Simulation summary

ordered Mg0.5Zn0.5O (P-3m1) by PBEsol => lowest optical phonon at the zone centre (negative if imaginary) 82.24 cm⁻¹, mean lattice thermal conductivity at 300 K 6.238 W/(m K), lattice thermal conductivity across the c axis at 300 K 7.491 W/(m K), lattice thermal conductivity along the c axis at 300 K 3.733 W/(m K), mean lattice thermal conductivity at 300 K with a single isotope of each element 6.359 W/(m K)
PtPb2S6 (C2/m) by r2SCAN+rVV10 => lowest optical phonon at the zone centre (negative if imaginary) 41.80 cm⁻¹
CuIr2Ti (P4/mmm) by PET-OMAD-S (machine-learned potential) => lowest optical phonon at the zone centre (negative if imaginary) 122.3 cm⁻¹
Ti3TaGa2N2 (P3m1) by MACE-MPA-0 (machine-learned potential) => lowest optical phonon at the zone centre (negative if imaginary) 72.98 cm⁻¹
Pt3Nb (Pm-3m) by N12 => lowest optical phonon at the zone centre (negative if imaginary) 101.3 cm⁻¹
SnNb2 (Cmmm) by PBEsol => lowest optical phonon at the zone centre (negative if imaginary) 83.39 cm⁻¹
Al6NbZr (Cmmm) by MACE-MPA-0 (machine-learned potential) => lowest optical phonon at the zone centre (negative if imaginary) 152.3 cm⁻¹
alpha-germanium nitride, uniaxial [11-20] strain of -2.4% by PBEsol => lowest optical phonon at the zone centre (negative if imaginary) 110.2 cm⁻¹, mean electronic relative permittivity 5.165, long-wavelength refractive index (mean over directions) 2.273 [observed: unstrained Ge3N4 (Fd-3m): refractive index = 2.4 (Brillouin scattering combined with laser ultrasonics)]
ordered Hf0.5Zr0.5O2 (Pmn21), uniaxial [100] strain of +3% by r2SCAN => lowest optical phonon at the zone centre (negative if imaginary) 79.90 cm⁻¹, mean electronic relative permittivity 5.521, long-wavelength refractive index (mean over directions) 2.350
cubic Laves phase Cr2Ti by HSE06 => lowest optical phonon at the zone centre (negative if imaginary) 242.8 cm⁻¹
delta-AuSn (P63/mmc), -1% uniaxial strain along [0001] by PBEsol => lowest optical phonon at the zone centre (negative if imaginary) 51.72 cm⁻¹
Cd2SiS4 (I-42m), +3% [100] uniaxial strain, lateral dimensions fixed by PBEsol => lowest optical phonon at the zone centre (negative if imaginary) 61.73 cm⁻¹, mean electronic relative permittivity 5.441, long-wavelength refractive index (mean over directions) 2.333
Ag3Na3Sb2 (R-3m) by MACE-MPA-0 (machine-learned potential) => lowest optical phonon at the zone centre (negative if imaginary) 44.42 cm⁻¹
chalcopyrite copper gallium telluride, uniaxial [110] strain of +3% by PBEsol => lowest optical phonon at the zone centre (negative if imaginary) 56.15 cm⁻¹
ZnPtHfMg (F-43m) by PET-OMat-S (machine-learned potential) => lowest optical phonon at the zone centre (negative if imaginary) 90.38 cm⁻¹
Ga3AgAs2Se2 (P-4m2), +2.4% biaxial strain parallel to (110) by LDA => lowest optical phonon at the zone centre (negative if imaginary) 36.34 cm⁻¹
Al2Co (Fm-3m) by MACE-MPA-0 (machine-learned potential) => lowest optical phonon at the zone centre (negative if imaginary) 225.2 cm⁻¹
SnMgNa2S4 (I-42m) by PBEsol => lowest optical phonon at the zone centre (negative if imaginary) 58.45 cm⁻¹, mean electronic relative permittivity 5.377, long-wavelength refractive index (mean over directions) 2.319, birefringence (extraordinary less ordinary index) 0.162
Ni3Ru4 (C2/m) by PET-OMat-S (machine-learned potential) => lowest optical phonon at the zone centre (negative if imaginary) 113.8 cm⁻¹
CsPbBiF6 (P312) by PBEsol => lowest optical phonon at the zone centre (negative if imaginary) -75.12 cm⁻¹, mean electronic relative permittivity 2.410, long-wavelength refractive index (mean over directions) 1.552, birefringence (extraordinary less ordinary index) -0.138
Bi6La3SbAs2 (C2/m), -1% biaxial strain parallel to (010) by r2SCAN => lowest optical phonon at the zone centre (negative if imaginary) 18.37 cm⁻¹
Al2Ni3Ca (P6/mmm), pressure: 8 GPa by LDA => lowest optical phonon at the zone centre (negative if imaginary) -25.41 cm⁻¹
Rb2KTlI4 (P2/m), +1.2% uniaxial strain along [100] by PBEsol => lowest optical phonon at the zone centre (negative if imaginary) 22.09 cm⁻¹, mean electronic relative permittivity 3.459, long-wavelength refractive index (mean over directions) 1.860
RbScO2 (P63/mmc), at 6 GPa by PET-OMAD-S (machine-learned potential) => lowest optical phonon at the zone centre (negative if imaginary) 77.00 cm⁻¹
cubic barium zirconate (Pm-3m), uniaxial [001] strain of +2% by PBEsol => lowest optical phonon at the zone centre (negative if imaginary) 46.44 cm⁻¹, mean electronic relative permittivity 4.935, long-wavelength refractive index (mean over directions) 2.221, birefringence (extraordinary less ordinary index) -0.010 [observed: unstrained BaZrO3 (Pm-3m): electronic permittivity = 4]
antiperovskite Sc3InN (Pm-3m) by r2SCAN => lowest optical phonon at the zone centre (negative if imaginary) 153.5 cm⁻¹
ZrP2O6F2 (P-3m1) by rVV10 => lowest optical phonon at the zone centre (negative if imaginary) 23.67 cm⁻¹
Ba3V2O8 (R-3m) by r2SCAN => lowest optical phonon at the zone centre (negative if imaginary) 40.91 cm⁻¹, mean electronic relative permittivity 3.680, long-wavelength refractive index (mean over directions) 1.918, birefringence (extraordinary less ordinary index) 0.011
Cd3Hg2S4Te (Imm2), at 1 GPa by r2SCAN => lowest optical phonon at the zone centre (negative if imaginary) 11.27 cm⁻¹
PdCoGe2Si2 (R-3m) by PBEsol => lowest optical phonon at the zone centre (negative if imaginary) 70.16 cm⁻¹, resistivity from phonons at 300 K (in the basal plane) 18.77 μΩ cm, resistivity from phonons at 300 K (along c) 29.44 μΩ cm, electron-phonon coupling constant λ 0.398, electrons' mean free path at 300 K 8.362 nm
yttrium orthoaluminate (YAlO3) (R-3c), +1.2% biaxial strain parallel to (0001) by r2SCAN => lowest optical phonon at the zone centre (negative if imaginary) 63.70 cm⁻¹
VMgCaI6 (P312), +1% biaxial strain parallel to (0001) by rVV10 => lowest optical phonon at the zone centre (negative if imaginary) 42.43 cm⁻¹